Simulation summary

Calculations on tetragonal ordered Sc₀.₅Ga₀.₅N [P4̄m2, No. 115] with HSE06 yield a calculated band gap of 3.18 eV.

With PBEsol, we obtain for Ca2ZnN2 [I4/mmm] a lowest optical phonon at the zone centre (negative if imaginary) of 163.1 cm⁻¹, a mean lattice thermal conductivity at 300 K of 11.23 W/(m K), a lattice thermal conductivity across the c axis at 300 K of 9.858 W/(m K), a lattice thermal conductivity along the c axis at 300 K of 13.96 W/(m K) and a mean lattice thermal conductivity at 300 K with a single isotope of each element of 11.96 W/(m K).

Calculations on rhombohedral MgZnTi₂O₆ [R3, No. 146] with rigid-ion Morse (force field) yield a volume of 10.5 Å³/atom.

Calculations on L10 FeNi [P4/mmm, No. 123] with r2SCAN yield a bulk modulus of 196 GPa.

With PBE, we obtain for NiAs-type PtSn [P63/mmc] (-3.6% biaxial strain in the (0001) plane) a calculated band gap of 0.00 eV. When unstrained PtSn (B8_1, P63/mmc) is measured, the band gap is 0 eV (a metal, no gap).

With r2SCAN, we obtain for CsCl-type MnNi a largest atomic moment of 3.78 μB, a magnetisation of 2.25 T, a size of the spin polarisation at Fermi level of 40 % and a lead of parallel spins over the best other order of 126 meV per magnetic atom.

With r2SCAN, we obtain for K2InAlTe4 [I-4] a volume of 38.5 Å³/atom.

With r2SCAN+rVV10, we obtain for monoclinic AgAlCl₄ (silver tetrachloroaluminate) [Pc, No. 7] a formation energy of -1.45 eV/atom.

With optB88-vdW, we obtain for NiAs-type IrSn a volume of 20.6 Å³/atom. In the lab, IrSn (P63/mmc) shows a volume of 19.05 Å³/atom (diffraction).

Calculations on orthorhombic Li₂PdH₃ [Immm, No. 71] with anisotropic Eliashberg theory in PBEsol yield a superconducting temperature by anisotropic Eliashberg theory of 14.3 K.

With r2SCAN, we obtain for trigonal PtAu₂Al₆ [P3̄m1, No. 164] a volume of 17.8 Å³/atom.

With r2SCAN+U, we obtain for monoclinic Na₂NiPdO₄ [P2/m, No. 10] a largest atomic moment of 1.69 μB, a magnetisation of 0.00 T and a lead of parallel spins over the best other order of -3 meV per magnetic atom.